DFT results

Compound, Space group, Case, Functional, Remark, Result, experiment
orthorhombic Y2Rh3Ga5, Ibam, (010) surface, r²SCAN, -, surface energy σ 1.4 J/m^2, -
scheelite-type silver perrhenate, -, -, r²SCAN+rVV10, -, ΔH_f -1.4 eV per atom, formation enthalpy = -736.38 kJ/mol
orthorhombic silicon diarsenide, Pbam, "S_As, Wyckoff position 4h (0.05, 0.89, 0.5), at the chemical potential limit most favourable to the defect", r²SCAN+rVV10 with HSE06 band edges, further charges may be stable, formation energy at the VBM for charge state +1 0.31 eV; formation energy at the VBM for charge state -1 3.04 eV, -
CaLa5In3, P-62m, -, r²SCAN, -, μ_0M 0.077 T; Fermi-level spin polarization 45 %, -
NbPd14Al, P4/mmm, "neutral Nb-on-Pd antisite (site 5 of 5), 32-atom cell, from the pure elements", r²SCAN, -, formation enthalpy -1.4 eV, -
tetragonal Rh2VSn, I4/mmm, -, HSE06+D3, -, local spin moment on V 1.98 μ_B, -
ScAg3Zn2, P63/mmc, -, r²SCAN, "metallic, and in good metals electrons carry most of the heat", Pugh ratio (K/G) 3.15; longitudinal elastic wave velocity (v_l) 4.07 km s⁻¹; transverse acoustic velocity 1.92 km s⁻¹; average sound velocity 2.16 km s⁻¹; Debye temperature (Θ_D) 250 K; minimum phonon thermal conductivity 0.66 W m-1 K-1, -
trigonal CsTlTeF6, P3, -, r²SCAN shifted to the HSE06 gap + spin-orbit coupling, -, "refractive index perpendicular to the c axis at 589 nm 1.76; n (E ∥ c, λ = 589 nm) 1.69", -
LiMn3(HSeO3)6(SeO3)2, R-3, -, r²SCAN+U, -, E above hull 0.0 meV/atom; crystallographic density D_x 3.70 g/cm^3, -
C6H4I2N2O2, P21/c, -, r²SCAN+rVV10, -, computed VBM–CBM gap 1.6 eV, -
rhombohedral Cs4CaBr6, R-3c, -, HSE06, -, computed VBM–CBM gap 5.5 eV, -
Pb3Au2Zn2P4, P-3m1, -, r²SCAN, -, ΔH_f -0.1 eV per atom, -
orthorhombic CaMg2Pt, Pnma, -, r²SCAN, -, plasma frequency 3.85 eV; Fermi velocity v_F (rms) 4.89 ×10⁵ m/s; ρ_0λ product 17.3 ×10⁻¹⁶ Ω m²; minimum plasma frequency 3.39 eV; maximum plasma frequency 4.13 eV; resistivity–mean free path product along the best axis 15.0 ×10⁻¹⁶ Ω m², -
orthorhombic CdAlSbTe, Pmn21, -, r²SCAN, -, bulk modulus K 47 GPa, -
AgZnPO4, P21/c, -, r²SCAN + spin-orbit coupling, -, energy separation of the spin-split valence bands 0.00 meV; valence-band spin-splitting strength α_v 0.00 eV Å; SOC-induced conduction-band spin splitting 0.00 meV; spin-splitting parameter α of the conduction band 0.00 eV Å, -
tetragonal Ba5Mg4Ag4, I4/m, -, r²SCAN, -, bulk modulus K 25 GPa, -
tetragonal barium peroxide, I4/mmm, -, PBEsol, doubtful: it relaxed to a cell whose proportions differ from the given one's by over 8%, atomic volume 16 Å3/atom, volume = 16.33 Å³/atom (diffraction)
Rb2CeSc2S6, C2/m, -, r²SCAN+rVV10, -, electric field gradient (EFG) V_zz at scandium nuclei 0.52 ×10²¹ V/m²; η_Q(Sc) 0.14; Sc quadrupolar coupling magnitude 2.75 MHz; maximum scandium nuclear quadrupole resonance (NQR) frequency 0.588 MHz, -
a-Ni66W34 (at.%), -, -, r²SCAN, a learned potential made the glass, dens. 13.574 g/cm^3; E_form 0.152 eV per atom, -
Cr8P5, Amm2, "(031) surface, ending in P over Cr2P2", r²SCAN, -, work function 4.8 eV, -
monoclinic FeBAs2O6, C2/c, T = 300 K, r²SCAN+U+rVV10, -, 50% thermal conductivity accumulation frequency 57 cm⁻¹; 90% thermal conductivity accumulation frequency 228 cm⁻¹, -
monoclinic Li4TiMoO6, C2, -, r²SCAN+U, -, Ti–O nearest-neighbor distance 1.92 angstrom; Mo–O nearest-neighbor distance 1.99 angstrom; Li–O nearest-neighbor distance 2.09 angstrom, -
Ti5VRh4, P4/mmm, -, r²SCAN, -, DOS(E_F) 0.93 per eV per atom, -
orthorhombic BaDyCo4O7, Cmc21, -, r²SCAN+U, 4f levels left out, E above hull 11 meV/atom; crystallographic density D_x 6.03 g/cm^3; total moment (4f moments not included) 0.00 μB per formula unit, -